We ran r²SCAN+U, corrected for spin-orbit coupling on lead hexaferrite (Fe<sub>12</sub>PbO<sub>19</sub>) and found that its enthalpy of formation is -1.6 eV/atom.
We ran SevenNet-0 (machine-learned potential) on carbon incorporated on the oxygen sublattice (next to 1 Rh) in trigonal Rh<sub>2</sub>CaBa<sub>3</sub>O<sub>9</sub> (space group P-3m1) (on 1 of 18 sublattice sites) and found that its substitutional energy is 5.2 eV.
We ran DFT-HSE06 on NaIrIO6 (space group P312) and found that its calculated band gap is 1.6 eV.
When tetragonal Ga<sub>16</sub>Co<sub>3</sub>Dy<sub>4</sub> (space group P4/mmm) is calculated with DFT-r2SCAN, the occupation n_5d per Dy atom is 2.5, the dysprosium 5d band centre (filled states only, Fermi level at zero) is -2.95 eV, the occupation n_3d per Co atom is 8.0, the cobalt 3d band centre (filled states only, Fermi level at zero) is -1.71 eV, the occupation n_4s per Ga atom is 1.0 and the gallium 4s band centre (filled states only, Fermi level at zero) is -6.57 eV.
When monoclinic Hg<sub>2</sub>Cd<sub>3</sub>Se<sub>3</sub>Te<sub>2</sub> (space group Cm) is calculated with DFT-HSE06, the calculated smallest valence-to-conduction band gap at the same k-point is 0.490 eV.
We ran DFT-HSE06 on monoclinic InBiCa<sub>2</sub>O<sub>6</sub> (space group P2<sub>1</sub>/c) and found that its high-frequency relative permittivity is 4.29, its index of refraction (n) is 2.07, its optical anisotropy Δn is 0.021, its electronic zero-frequency reflectivity R(0) is 0.122 and its α<sub>e</sub> is 16.5 Å³ per formula unit.
We ran DFT-r2SCAN on rhombohedral GaCr<sub>2</sub>C (space group R-3m) and found that its occupation n_3d per Cr atom is 5.0, its chromium 3d band centre (filled states only, Fermi level at zero) is -2.68 eV, its occupation n_4s per Ga atom is 1.1, its gallium 4s band centre (filled states only, Fermi level at zero) is -6.53 eV, its occupation n_4p per Ga atom is 2.2 and its gallium 4p band centre (filled states only, Fermi level at zero) is -3.51 eV.
We ran DFT-HSE06 on monoclinic CdSiO<sub>3</sub> (space group C2/c) and found that its calculated direct band gap is 4.63 eV and its calculated E<sub>gap</sub> with SO coupling is 4.45 eV. Experimentally, CdSiO3 (P21/c) has a band gap of 5.1 eV (powder, 10 K, synchrotron UV-VUV luminescence excitation edge).
We ran DFT-r2SCAN on orthorhombic GaLa<sub>2</sub>Ge (space group Amm2) and found that its intraband plasma frequency is 2.66 eV, its RMS Fermi velocity is 4.12 ×10⁵ m/s, its resistivity–mean free path product (ρλ) is 31.4 ×10⁻¹⁶ Ω m², its minimum plasma energy ħω_p is 1.78 eV, its maximum plasma frequency is 3.70 eV and its electrical resistivity times electron mean free path (ρ·λ) for transport along the best axis is 16.8 ×10⁻¹⁶ Ω m².
When monoclinic HgPbBaO<sub>2</sub>I<sub>2</sub> (space group Cm) is calculated with DFT-PBEsol, the ε(0) is 17.
We ran DFT-r2SCAN on Ba3In2Al2 (space group C2/m) and found that its average interband ε₂ between 800 and 2500 nm is 22.
When hexagonal Nb<sub>2</sub>CSe (space group P6<sub>3</sub>/mmc) is calculated with DFT-r2SCAN, the bare Drude plasma energy is 4.11 eV, the lowest principal unscreened plasma frequency is 2.57 eV, the energy of the lowest-lying plasmon is 21.90 eV, the negative of the ratio of the real to the imaginary part of the permittivity at 633 nm is 0.22, the solar absorptance of an opaque sample is 43 % and the T<sub>lum</sub> (film thickness 10 nm) is 29 %.
When hexagonal Cu<sub>2</sub>Y<sub>2</sub>Te (space group P-6m2) is calculated with PBEsol with spin–orbit coupling, the SC gap is 0.025 meV, the superconducting London penetration depth is 71 nm, the coherence length ξ is 2200 nm, the Sommerfeld constant γ including the electron-phonon factor (1 + λ) is 11 mJ/(K² mol of formula units), the sum of the spin-up and spin-down DOS at the Fermi energy is 0.69 per eV per atom and the unscreened plasma energy ħω_pl is 3.3 eV.
We ran rev-vdW-DF2 on TiRh (space group P4/mmm) and found that its enthalpy of formation is -0.7 eV/atom. When TiRh (phase not stated) is measured, the formation enthalpy is -143 kJ/mol (calorimetry at 1400 K, high-temperature mixing calorimetry).
When YAu4 (space group I4/m) is calculated with DFT-r2SCAN, the principal EFG component V<sub>zz</sub> at the Y site is -2.32 ×10²¹ V/m² and the asymmetry parameter of the electric field gradient at Y is 0.00.
When orthorhombic C<sub>3</sub>H<sub>7</sub>NO<sub>7</sub>Zn (space group P2<sub>1</sub>2<sub>1</sub>2<sub>1</sub>) is calculated with DFT-HSE06, the calculated band gap is 6.3 eV.
We ran r²SCAN+rVV10 on the cubic La<sub>2</sub>O<sub>3</sub>(110)/Cu<sub>3</sub>TaSe<sub>4</sub>(110) interface and found that its ideal work of separation is 0.951 J/m², its shortest film–substrate distance is 1.86 angstrom and its interface dipole Δ is -1.47 eV.
When C2/c Y2MoO6(010) on P-43m Cu3VS4(110) is calculated with r²SCAN+rVV10, the ideal work of separation is 0.901 J/m², the shortest film–substrate distance is 1.89 angstrom and the interface dipole Δ is 0.172 eV.
We ran r²SCAN+rVV10 on monoclinic ZrAc<sub>2</sub>Tl<sub>2</sub>Se<sub>6</sub> (space group C2/m) and found that its principal EFG component V<sub>zz</sub> at the Tl site is -5.66 ×10²¹ V/m², its asymmetry parameter of the electric field gradient at Tl is 0.13, its principal EFG component V<sub>zz</sub> at the Ac site is 12.2 ×10²¹ V/m², its asymmetry parameter of the electric field gradient at Ac is 0.18, its principal EFG component V<sub>zz</sub> at the Zr site is -0.86 ×10²¹ V/m² and its asymmetry parameter of the electric field gradient at Zr is 0.39.
When CaBe2Ge2-type Co<sub>2</sub>ThP<sub>2</sub> is calculated with DFT-r2SCAN, the D(E<sub>F</sub>) with spin-orbit interaction is 0.29 per eV per atom.
We ran r²SCAN+U on AgCuCrF6 (space group C2/c) and found that its effective mass of holes at an angle of 14° to [10−1] is 5.6 m_e and its effective mass of holes at an angle of 21° to [101] is 9.2 m_e.
When C5H13N3O3 (space group P-1) is calculated with rVV10 (remark: doubtful: the cell isn't fully relaxed), the CBM effective mass is 8.55 m_e.
When tetragonal Ti<sub>3</sub>TaGe<sub>2</sub> (space group I4mm) is calculated with DFT-PBEsol (remark: without LO-TO splitting), the ω<sub>max</sub>(Γ) is 364 cm⁻¹.
When a random alloy of Cd0.5Mg0.5GeAs2 (space group I-42d) is calculated with DFT-HSE06, the calculated band gap bowing parameter is 0.05 eV.
When cubic IrRhMnHf (space group F-43m) is calculated with DFT-r2SCAN, the saturation magnetization is 0.92 T and the degree of spin polarisation at the Fermi energy is 59 %.
We ran DFT-HSE06 on monoclinic ScPb<sub>2</sub>KCl<sub>8</sub> (space group P2/m) and found that its calculated direct band gap is 4.33 eV, its calculated E<sub>gap</sub> with SO coupling is 3.76 eV and its calculated min. direct gap (incl. SOC) is 3.76 eV.
We ran r²SCAN+rVV10 on K2ZnSiSe4 (space group Fddd) and found that its vibrational contribution to the free energy at 50 K is 27 meV atom⁻¹, its vibrational contribution to the free energy at 100 K is 21 meV atom⁻¹, its vibrational contribution to the free energy at 200 K is -5 meV atom⁻¹, its vibrational contribution to the free energy at 298 K is -41 meV atom⁻¹, its vibrational contribution to the free energy at 600 K is -195 meV atom⁻¹ and its vibrational contribution to the free energy at 1000 K is -459 meV atom⁻¹.
When the TiAl(001)/CaHBr(001) interface is calculated with r²SCAN+rVV10, the shortest film–substrate distance is 2.77 angstrom and the interface dipole Δ is 1.79 eV.
We ran DFT-r2SCAN on orthorhombic V<sub>2</sub>N (space group Pbcn) and found that its imaginary part of the interband dielectric function at 3 eV is 19 and its imaginary part of the interband dielectric function at 5 eV is 7.1.
We ran DFT-r2SCAN on cubic BiAg<sub>2</sub> (space group Fd-3m) (remark: metallic, and in good metals electrons carry most of the heat) and found that its ratio of bulk modulus to shear modulus is 3.80, its longitudinal speed of sound is 3.16 km/s, its speed of sound (transverse waves) is 1.40 km/s, its v<sub>m</sub> is 1.58 km/s, its Debye characteristic temperature is 168 K and its κ<sub>L</sub>,min is 0.43 W/(m·K).
When monoclinic MnTaSe<sub>5</sub> (space group P2<sub>1</sub>/m) is calculated with DFT-HSE06 (remark: not the ground state), the calculated band gap is 0.0 eV.
When monoclinic Mg<sub>2</sub>TeO<sub>5</sub> (space group C2/c) is calculated with the RPA on formation and cohesion (on r²SCAN's orbitals), the cohesive energy E<sub>coh</sub> from ACFDT-RPA is 4.34 eV/atom.